| formula | symmetry | system | observed | method | remark | result |
|---|---|---|---|---|---|---|
| Pd₂PtP | No. 62 | - | - | r²SCAN | - | V/N 14.8 A^3/atom |
| Ni3PdO | Pm-3m | - | - | r²SCAN | - | Vzz at the Ni nucleus 6.48 ×10²¹ V/m²; Ni-site field-gradient asymmetry parameter 0.00; magnitude of the Ni quadrupole coupling constant 25.4 MHz; highest-frequency Ni NQR line 12.7 MHz; Vzz at the Pd nucleus 0.00 ×10²¹ V/m²; Vzz at the O nucleus 0.00 ×10²¹ V/m² |
| β-SeO₂ | No. 26 | hole transport | - | HSE06 + SOC | - | maximum power factor per unit relaxation time (PF/τ) at 300 K 6.7 ×10¹⁰ W/(m K² s); maximum power factor per unit relaxation time (PF/τ) at 600 K 18 ×10¹⁰ W/(m K² s); maximum power factor per unit relaxation time (PF/τ) at 900 K 28 ×10¹⁰ W/(m K² s) |
| kermesite (Sb2OS2) | P-1 | electrons | - | HSE06 + SOC | - | thermoelectric power (TEP) at 600 K with doping of 1e+18 per cubic centimetre -598 μV/K; thermoelectric power (TEP) at 600 K with doping of 1e+19 per cubic centimetre -400 μV/K; thermoelectric power (TEP) at 600 K with doping of 1e+20 per cubic centimetre -204 μV/K; thermoelectric power (TEP) at 600 K with doping of 1e+21 per cubic centimetre -25 μV/K |
| MgZrO₃ | No. 148 | lattice fixed to that of MgTiO₃ | - | HSE06 | - | computed smallest valence-to-conduction band gap at the same k-point 6.282 eV |
| SrLa2Mn2O7 | I4mm | - | - | r2SCAN+U | - | Vzz at the Sr nucleus -4.80 ×10²¹ V/m²; Sr-site field-gradient asymmetry parameter 0.00; magnitude of the Sr quadrupole coupling constant 35.4 MHz; highest-frequency Sr NQR line 5.90 MHz |
| MgNbOsGa | No. 216 | - | - | r²SCAN | - | n-type DOS effective mass 0.78 m0; effective density of states at the conduction band edge at 300 K 1.7e+19 per cm³; spacing of the two lowest CBs 1.08 eV; hole eff. mass 0.51 m0; m*_DOS,h 2.1 m0; VB effective density of states at 300 K 7.7e+19 per cm³ |
| AlGeTe₃ | No. 162 | - | - | r2SCAN+D4 | - | computed ΔE (lowest direct gap − fundamental gap, free-standing 1L) 0.10 eV; depth of the highest occupied state below the vacuum level in an isolated layer 5.53 eV; vacuum-level shift from one side of a freestanding layer to the other 0.00 eV; computed band gap shift of the free-standing single layer relative to the bulk 0.21 eV; total magnetic moment per area of an isolated single layer 0 μB per nm² |
| beta-Si₃N₄ | No. 176 | complex formed by phosphorus incorporated on the silicon sublattice and a silicon vacancy | - | HSE06 | P_Si–v_Si(-5) may not be converged; P_Si–v_Si can rearrange into a lower defect | magnetic moment (q = -5) 0 μB |
| zinc-blende GeSi | F-43m | Na on Si's site | - | r2SCAN with HSE06 band edges | - | unpaired electron number in the q = +1 state 0.00; unpaired electron number in the q = 0 state 1; unpaired electron number in the q = -1 state 0.00; unpaired electron number in the q = -2 state 1 |
| V₄Mn₅Al | No. 123 | - | - | r²SCAN | - | CIELAB lightness L* 74; CIELAB a* 1; b* 0.00; metric chroma C*ab 1 |
| RbPaGeO₅ | No. 15 | - | - | r²SCAN | - | E_hull 17 meV per atom; cohesive energy (E_coh) 5.92 eV/atom; density ρ 5.77 g/cm³; E_form (SOC) -2.785 eV/atom |
| ThNF | No. 166 | thorium vacancy, Δμ at the growth limit of lowest defect ΔHf | - | r2SCAN with HSE06 band edges | - | defect formation energy at the valence band maximum (q = +2) 4.96 eV; defect formation energy at the valence band maximum (q = +1) 5.61 eV; defect formation energy at the valence band maximum (q = -1) 8.46 eV; defect formation energy at the valence band maximum (q = -4) 11.57 eV |
| Zr₂Pd₂InBi | No. 122 | - | - | SCAN | - | computed smallest valence-to-conduction band gap at the same k-point 0.595 eV |
| Dy₂Au₃Ga₅ | No. 36 | - | - | r²SCAN | - | V/N 18.9 A^3/atom |
| Mn₀.₁₂₅Sn₀.₈₇₅S | No. 62 | statistically disordered mixed crystal | - | r2SCAN+rVV10 | The cell didn't keep the structure that is given, since its atoms moved up to 1.0 Å from their sites and its layers have bonded to each other (one Mn-S contact between them has closed from 3.42 to 2.52 Å), so its values are those of a distorted form | mixing energy 52.3 meV per atom; regular-solution interaction parameter 0.957 eV per shared site; density ρ 4.95 g/cm³ |
| HgNbO₂ | No. 187 | - | - | r²SCAN | - | ΔHf -1.90 eV/atom |
| YbAl₂S₄ | No. 66 | - | - | r²SCAN | - | incompressibility 46 GPa |
| SrZnO2 | R-3m | - | - | HSE06 | - | electron effective mass 0.53 m0 |
| SrNi2Ge | P63/mmc | - | - | r²SCAN | - | reflectance at 450 nm 47 %; reflectance at 550 nm 42 %; reflectance at 633 nm 49 %; reflectance at 650 nm 51 % |
| low-cristobalite AlPO₄ | No. 20 | - | AlPO4 (P3121): volume 12.89 Å³/atom (diffraction) | PBEsol | - | V/N 15.3 A^3/atom |
| Ca₂MgNi₄Sn₃ | No. 115 | - | - | SevenNet-0 (machine-learned potential) | - | V/N 19.7 A^3/atom |
| YSi(001)/Nb₅N₆(101̄0) | - | - | - | r2SCAN+rVV10 | - | interface separation energy 2.85 J/m^2; minimum atom–atom distance between film and substrate 2.29 Å; contact potential difference Φ(YSi) − Φ(Nb₅N₆) -0.514 eV |
| Ag4CdFe2SnO8 | P1 | - | - | r²SCAN | - | incompressibility 83 GPa |